Calculated properties

Calculations on Ta2MoS4Se2 in P-6m2 (+3% biaxial strain in the (0001) plane, other dimensions held) with PBEsol+DMFT yield a Sommerfeld constant of 13.032 mJ/(mol K²).
With PBEsol+DMFT, we obtain for W2MoVTe8 in P3m1 (-1.5% biaxial strain in the (0001) plane) a Sommerfeld constant of 19.61 mJ/(mol K²).
With DFT-r2SCAN, we obtain for quaternary Heusler MnFeCoGa in #216 a formation energy relative to the convex hull of 161 meV per atom, a cohesive energy E_c of 3.94 eV atom⁻¹, a density of states at the Fermi level of 0.44 per eV per atom, an unenhanced Sommerfeld coefficient γ of 4.12 mJ/(mol K²) and a volumetric mass density of 8.19 g/cm^3.
With DFT-r2SCAN, we obtain for Ti10Si3As3 in P-62m a formation energy relative to the convex hull of 15 meV per atom, a cohesive energy E_c of 5.23 eV atom⁻¹, a density of states at the Fermi level of 0.67 per eV per atom, an unenhanced Sommerfeld coefficient γ of 25.3 mJ/(mol K²) and a volumetric mass density of 5.26 g/cm^3.
With DFT-r2SCAN, we obtain for ZrRhSb in F-43m a vibrational contribution to the entropy at 50 K of 7.2 J/(mol K), a vibrational contribution to the entropy at 100 K of 30.0 J/(mol K), a vibrational contribution to the entropy at 200 K of 70.2 J/(mol K), a vibrational contribution to the entropy at 298 K of 97.8 J/(mol K), a vibrational contribution to the entropy at 600 K of 148.5 J/(mol K) and a vibrational contribution to the entropy at 1000 K of 186.3 J/(mol K).
With DFT-r2SCAN, we obtain for Ti8Pd3Ag in #123 a formation energy relative to the convex hull of 7 meV per atom, a cohesive energy E_c of 4.73 eV atom⁻¹, a density of states at the Fermi level of 0.61 per eV per atom, an unenhanced Sommerfeld coefficient γ of 17.2 mJ/(mol K²) and a volumetric mass density of 6.89 g/cm^3.
With DFT-r2SCAN, we obtain for Pt2ZnGa2 in #164 a formation energy relative to the convex hull of 0.0 meV per atom, a cohesive energy E_c of 4.34 eV atom⁻¹, a density of states at the Fermi level of 0.28 per eV per atom, an unenhanced Sommerfeld coefficient γ of 3.25 mJ/(mol K²), a volumetric mass density of 12.23 g/cm^3 and a DFT+SOC formation energy of -0.609 eV atom⁻¹.
With DFT-r2SCAN, we obtain for Hf2Zr2Pd in C2/m a formation energy relative to the convex hull of 81 meV per atom, a cohesive energy E_c of 5.88 eV atom⁻¹, a density of states at the Fermi level of 0.91 per eV per atom, an unenhanced Sommerfeld coefficient γ of 10.70 mJ/(mol K²), a volumetric mass density of 10.34 g/cm^3 and a DFT+SOC formation energy of -0.239 eV atom⁻¹.
Calculations on Y4SnSbSe2 in P2/m with r²SCAN+rVV10 yield a formation energy relative to the convex hull of 22 meV per atom, a cohesive energy E_c of 5.24 eV atom⁻¹, a density of states at the Fermi level of 0.24 per eV per atom, an unenhanced Sommerfeld coefficient γ of 4.64 mJ/(mol K²), a volumetric mass density of 5.83 g/cm^3 and a DFT+SOC formation energy of -1.615 eV atom⁻¹.
With DFT-r2SCAN, we obtain for Ca4MgAu in #216 a vibrational contribution to the entropy at 50 K of 41.4 J/(mol K), a vibrational contribution to the entropy at 100 K of 104.4 J/(mol K), a vibrational contribution to the entropy at 200 K of 193.8 J/(mol K), a vibrational contribution to the entropy at 298 K of 250.8 J/(mol K), a vibrational contribution to the entropy at 600 K of 353.4 J/(mol K) and a vibrational contribution to the entropy at 1000 K of 429.6 J/(mol K).
With DFT-r2SCAN, we obtain for BaNiSi in P213 a formation energy relative to the convex hull of 25 meV per atom, a cohesive energy E_c of 4.30 eV atom⁻¹, a density of states at the Fermi level of 0.23 per eV per atom, an unenhanced Sommerfeld coefficient γ of 1.62 mJ/(mol K²) and a volumetric mass density of 5.50 g/cm^3.
With r²SCAN with the coupling to phonons, we obtain for MnP-type nickel monosilicide in #62 a γ (r2SCAN, with SOC correction if any) of 1.42 mJ/(mol K²). Experiment gives NiSi (Pnma) a Sommerfeld coefficient of 1.73 mJ/(mol K²).
With DFT-r2SCAN, we obtain for Mg3Pd in P63cm a formation energy relative to the convex hull of 3 meV per atom, a cohesive energy E_c of 2.72 eV atom⁻¹, a density of states at the Fermi level of 0.46 per eV per atom, an unenhanced Sommerfeld coefficient γ of 4.32 mJ/(mol K²) and a volumetric mass density of 3.88 g/cm^3.
Calculations on amorphous Ge44As8Se31Te17 with r²SCAN+rVV10 (remark: a learned potential made the glass) yield a vibrational entropy at 300 K of 4.96 k_B per atom and a ZPVE of 25.4 meV per atom.
With DFT-r2SCAN, we obtain for L10 MnPd in #123 a vibrational contribution to the entropy at 50 K of 4.8 J/(mol K), a vibrational contribution to the entropy at 100 K of 20.2 J/(mol K), a vibrational contribution to the entropy at 200 K of 47.4 J/(mol K), a vibrational contribution to the entropy at 298 K of 65.8 J/(mol K), a vibrational contribution to the entropy at 600 K of 99.6 J/(mol K) and a vibrational contribution to the entropy at 1000 K of 124.8 J/(mol K).
With DFT-PBEsol, we obtain for BaSrAuBi in F-43m a lowest zone-center optical phonon frequency (negative if imaginary) of 35.40 cm-1, a mean coefficient of linear thermal expansion at T = 300 K of 21.82 10⁻⁶/K, a Grüneisen γ(300 K) of 1.949, a constant-pressure heat capacity (Cp) at 300 K of 102.48 J/(mol K), an entropy S at T = 298.15 K of 223.68 J/(mol K) and a double refraction (n_e − n_o) of 0.000.
Calculations on CrSbS3 (chromium antimony trisulfide) in #62 with r²SCAN+rVV10 yield a C_V at 50 K of 25.0 J/(mol K), a C_V at 100 K of 60.5 J/(mol K), a C_V at 200 K of 99.5 J/(mol K), a C_V at 298 K of 112.0 J/(mol K), a C_V at 600 K of 121.5 J/(mol K) and a C_V at 1000 K of 123.5 J/(mol K).
Calculations on Nd2MgSnO6 in #14 with DFT-r2SCAN yield a vibrational contribution to the entropy at 50 K of 13 J/(mol K), a vibrational contribution to the entropy at 100 K of 50 J/(mol K), a vibrational contribution to the entropy at 200 K of 132 J/(mol K), a vibrational contribution to the entropy at 298 K of 204 J/(mol K), a vibrational contribution to the entropy at 600 K of 357 J/(mol K) and a vibrational contribution to the entropy at 1000 K of 479 J/(mol K).
Calculations on Sr2Pd2Pt in C2/c with DFT-r2SCAN yield a formation energy relative to the convex hull of 65 meV per atom, a cohesive energy E_c of 4.19 eV atom⁻¹, a density of states at the Fermi level of 0.31 per eV per atom, an unenhanced Sommerfeld coefficient γ of 3.65 mJ/(mol K²), a volumetric mass density of 8.41 g/cm^3 and a DFT+SOC formation energy of -0.673 eV atom⁻¹.
Calculations on KAg2NiCl8 in P-1 with r²SCAN+U+rVV10 yield a formation energy relative to the convex hull of 92 meV per atom, a density of states at the Fermi level of 0.31 per eV per atom, an unenhanced Sommerfeld coefficient γ of 8.6 mJ/(mol K²) and a volumetric mass density of 3.26 g/cm^3.
Calculations on Cu2NbAl in P4/mmm with DFT-r2SCAN yield a formation energy relative to the convex hull of 130 meV per atom, a cohesive energy E_c of 4.60 eV atom⁻¹, a density of states at the Fermi level of 0.60 per eV per atom, an unenhanced Sommerfeld coefficient γ of 5.68 mJ/(mol K²) and a volumetric mass density of 7.43 g/cm^3.
With r²SCAN+U, we obtain for InGa2MoO6 in #15 a vibrational contribution to the entropy at 50 K of 10 J/(mol K), a vibrational contribution to the entropy at 100 K of 43 J/(mol K), a vibrational contribution to the entropy at 200 K of 118 J/(mol K), a vibrational contribution to the entropy at 298 K of 185 J/(mol K), a vibrational contribution to the entropy at 600 K of 333 J/(mol K) and a vibrational contribution to the entropy at 1000 K of 454 J/(mol K).
With DFT-r2SCAN, we obtain for YMg2Al in #216 a formation energy relative to the convex hull of 92 meV per atom, a cohesive energy E_c of 2.96 eV atom⁻¹, a density of states at the Fermi level of 0.25 per eV per atom, an unenhanced Sommerfeld coefficient γ of 2.36 mJ/(mol K²) and a volumetric mass density of 3.06 g/cm^3.
With PBEsol+DMFT, we obtain for ZrRhAl5 in #123 a Sommerfeld constant of 5.369 mJ/(mol K²).